First-principles data

Within r2SCAN with HSE06 band edges, vanadium replacing Zr in rhombohedral Cu4Zr7S16 [R3m, No. 160] (9b position, fractional coordinates 0.16, 0.84, 0.39, optimal growth conditions for forming the defect) is found to have a midgap formation energy of 1.19 eV.
Within DFT (r2SCAN), trigonal Ra3CdSi2O8 [P-3m1, No. 164] is found to have a Bader partial charge averaged over Ra sites of 1.65 e, a Bader partial charge averaged over Cd sites of 1.38 e, a Bader partial charge averaged over Si sites of 3.28 e and a Bader partial charge averaged over O sites of -1.61 e.
orthorhombic MgBeSiO4 [Pnma, No. 62] (temperature: 300) was studied in DFT (r2SCAN), where its phonon thermal conductivity κ_ph in the direction where it is highest, from the Boltzmann equation with r2SCAN at 300 K equals 29.41 W m⁻¹ K⁻¹, its average lattice thermal conductivity κ_L at 300 K without isotope scattering (Boltzmann transport equation, r2SCAN) equals 24.64 W m⁻¹ K⁻¹, its proportion of heat-carrying phonon scattering due to four-phonon interactions in an r2SCAN BTE calculation at 300 K equals 3.0 %, its phonon mean free path at which the normalized cumulative κ_L reaches 0.5 (BTE with r2SCAN, T = 300 K) equals 55.0 nm, its κ_lat along the a axis at 300 K from the phonon Boltzmann equation in r2SCAN equals 15.94 W m⁻¹ K⁻¹ and its b-axis lattice thermal conductivity at 300 K from the Boltzmann transport equation with r2SCAN equals 29.41 W m⁻¹ K⁻¹.
Within r2SCAN+rVV10, PbAcO2Cl [I4mm] is found to have an abs(C_Q) for O of 2.69 MHz, a highest nuclear quadrupole resonance frequency of oxygen of 0.727 MHz, an EFG V_zz (Cl) of -2.60 ×10²¹ V/m², an asymmetry parameter η of the Cl EFG tensor of 0.00, an abs(C_Q) for Cl of 5.15 MHz and a highest nuclear quadrupole resonance frequency of chlorine of 2.57 MHz.
The (001) face of distorted infinite-layer CaFeO2 (top layer Ca, then 2 O, from the bulk band edges) was studied in hybrid DFT (HSE06), where its VBM depth below vacuum equals 2.57 eV.
Within r2SCAN+rVV10, CH3O4PZn [R-3] is found to have an energy above the ground-state hull of 126 meV/atom, a cohesive energy of 4.46 eV/atom and a density ρ of 3.13 g/cm³.
BaAgAuGeSe4 [C2] was studied in HSE06 + spin-orbit coupling, where its n_i at 600 K equals 7.8e+15 cm⁻³ and its n_i at 900 K equals 2.1e+17 cm⁻³.
The 119Sn nuclear gamma resonance (NGR) spectrum of hexagonal ScIrSn [P6_3/mmc, No. 194] was studied in DFT (r2SCAN), where its Sn Mössbauer isomer shift with respect to CaSnO3 or SnO2 equals 1.51 mm/s, its ΔE_Q(Sn) equals -2.20 mm/s, its EFG V_zz (Sn) equals 26.6 ×10²¹ V/m² and its asymmetry parameter η of the Sn EFG tensor equals 0.00.
monoclinic In2Te5 [C2/m, No. 12] was studied in r2SCAN + spin-orbit coupling, where its spin-splitting energy ΔE (VB) equals 0.00 meV, its valence-band spin-splitting coefficient α equals 0.00 eV Å, its CB spin splitting equals 0.00 meV and its conduction-band spin-splitting coefficient α equals 0.00 eV Å.
Within DFT (r2SCAN), tetragonal Ba5Sr2Ta3O15 [I4, No. 79] is found to have a magnetization of 0.030 T and a degree of spin polarisation at the Fermi energy of -95 %.
Within DFT (r2SCAN), orthorhombic BiCuO2 [Immm, No. 71] (remark: without LO-TO splitting) is found to have an ω_max(Γ) of 652 cm^-1.
Positive charge carriers (holes) in monoclinic Bi14O16(SeO4)5 [C2, No. 5] was studied in r2SCAN + spin-orbit coupling (remark: The holes are so heavy that they may hop rather than move in bands, which the calculation assumes), where its Seebeck coefficient (1e+18 cm⁻³ doping, 900 K) equals 784 μV/K, its Seebeck coefficient (1e+19 cm⁻³ doping, 900 K) equals 586 μV/K, its Seebeck coefficient (1e+20 cm⁻³ doping, 900 K) equals 388 μV/K and its Seebeck coefficient (1e+21 cm⁻³ doping, 900 K) equals 195 μV/K.
Within r2SCAN+rVV10, Ge2SiAs3 [C2/m] (at 600 K) is found to have a cutoff frequency for 50% of the phonon heat transport in 100 nm grains of 64 cm^-1 and a cutoff frequency for 90% of the phonon heat transport in 100 nm grains of 121 cm^-1.
cubic Mg2RhPd [Fm-3m, No. 225] was studied in DFT (r2SCAN), where its incompressibility equals 118 GPa.
hexagonal CsZnP [P-6m2, No. 187] (uniaxial [1-100] strain of -2.4%) was studied in hybrid DFT (HSE06), where its atomic volume equals 28.2 A^3/atom.
Positive charge carriers (holes) in monoclinic AgGaTeSe [Cc, No. 9] was studied in HSE06 + spin-orbit coupling, where its maximum power factor divided by relaxation time at 300 K with a Seebeck coefficient magnitude of at least 100 μV/K equals 4.0 ×10¹⁰ W/(m K² s) and its maximum power factor divided by relaxation time at 600 K with a Seebeck coefficient magnitude of at least 100 μV/K equals 21 ×10¹⁰ W/(m K² s).
Within DFT (r2SCAN), PbGe4O9 [C2] is found to have a K/G of 2.34, a longitudinal speed of sound of 5.59 km/s, a transverse speed of sound of 2.92 km/s, a Debye sound velocity v_D of 3.26 km/s, a Θ_D of 416 K and a κ_min of 1.2 W m⁻¹ K⁻¹.
Within DFT (r2SCAN), orthorhombic Fe2NiGe2 [Pmma, No. 51] is found to have an EFG V_zz (Ni) of -1.87 ×10²¹ V/m², an asymmetry parameter η of the Ni EFG tensor of 0.02, an abs(C_Q) for Ni of 7.32 MHz and a highest nuclear quadrupole resonance frequency of nickel of 3.66 MHz.
Within DFT (r2SCAN), tetragonal TiNi6Pd [P4/mmm, No. 123] is found to have an optical absorption per unit volume of a small spherical particle in water between 400 and 700 nm of 10 μm²/μm³ and an optical absorption per unit volume of a small spherical particle in water between 700 and 1350 nm of 3.2 μm²/μm³.
Within r2SCAN+rVV10, monoclinic SrHf4S8 [C2/m, No. 12] is found to have an EFG V_zz (Sr) of -6.96 ×10²¹ V/m², an asymmetry parameter η of the Sr EFG tensor of 0.13, an abs(C_Q) for Sr of 51.3 MHz and a highest nuclear quadrupole resonance frequency of strontium of 8.54 MHz.
Within DFT (PBEsol), Cs3NaTe [Pm-3m] is found to have a softest optical mode frequency at q = 0 (negative if unstable) of 10.42 cm^-1 and an optical birefringence (extraordinary minus ordinary) of 0.000.
chalcanthite (CuSO4·5H2O) was studied in r2SCAN+rVV10 shifted to the HSE06 gap, where its refractive index n for 589 nm light polarised at 19° to the c axis equals 1.51, its refractive index for 589 nm light polarised at an angle of 30° to the a-axis equals 1.53 and its index of refraction at 589 nm along a principal axis tilted 12° from b equals 1.53.
Si vacancy in Mg2SnSiAs4 [I-4] was studied in r2SCAN+rVV10 with HSE06 band edges, where its double donor level (2+/+) above E_v equals 0.13 eV, its double donor level (2+/+) below E_c equals 1.76 eV, its donor level (+/0) above E_v equals 0.28 eV, its donor level (+/0) below E_c equals 1.61 eV, its transition level (0/2-) above E_v equals 1.48 eV and its transition level (0/2-) below E_c equals 0.41 eV.
Within DFT (r2SCAN), orthorhombic In2Ga7Sn [Cmmm, No. 65] is found to have an ε′(633 nm) of -38 and an imaginary part of the dielectric constant at a wavelength of 633 nm of 29.
Within r2SCAN+rVV10, amorphous Hf70Ta30 oxide (remark: a learned potential made the glass) is found to have an ion-clamped dielectric constant of 4.36 and a static dielectric constant (electronic + ionic) of 20.2.
In experiments on Mo2C (Pbcn), the shear modulus is 139 GPa (ultrasonic pulse-echo) and the Young's modulus is 351 GPa (ultrasonic pulse-echo). orthorhombic Mo2C was studied in DFT (r2SCAN), where its shear elastic modulus equals 156 GPa and its Young's modulus E equals 401 GPa.
Within DFT (r2SCAN), the (11-20) face of rhombohedral BeZn4S3Te2 [R3m, No. 160] (t_film = 7.9 Å) is found to have a γ_surf of 0.16 J/m^2.
tetragonal Cs2MoOBr5 [I4mm, No. 107] (+3% equibiaxial strain in (001), other strain components zero) was studied in AM05, where its magnetic moment per atom equals 0.11 μB per atom.
orthorhombic Mn2PdPt3 [Pmc2_1, No. 26] was studied in DFT (r2SCAN), where its EFG V_zz (Pd) equals -2.93 ×10²¹ V/m², its asymmetry parameter η of the Pd EFG tensor equals 0.43, its abs(C_Q) for Pd equals 46.8 MHz and its highest nuclear quadrupole resonance frequency of palladium equals 13.6 MHz.
monoclinic Eu2SiS4 [P2_1/m, No. 11] was studied in DFT (r2SCAN), where its Eu 5d PDOS per atom integrated over occupied states equals 1.3, its Eu 4f PDOS per atom integrated over occupied states equals 7.0, its occupied Eu 4f band center relative to the valence band maximum equals -0.23 eV, its Si 3p PDOS per atom integrated over occupied states equals 2.2, its S 3p PDOS per atom integrated over occupied states equals 4.7 and its occupied S 3p band center relative to the valence band maximum equals -4.43 eV.
Holes in RbKS [Pnma] was studied in HSE06 + spin-orbit coupling, where its largest ratio of power factor to scattering time at 900 K equals 11 ×10¹⁰ W/(m K² s).
triclinic Na2MnU2(C2O4)6·4H2O [P-1, No. 2] was studied in r2SCAN+U, where its shear elastic modulus equals 18.7 GPa, its Young's modulus E equals 49.1 GPa, its Poisson's ratio σ equals 0.31, its density ρ equals 3.32 g/cm³, its bulk modulus B equals 41.8 GPa and its A^U equals 1.9.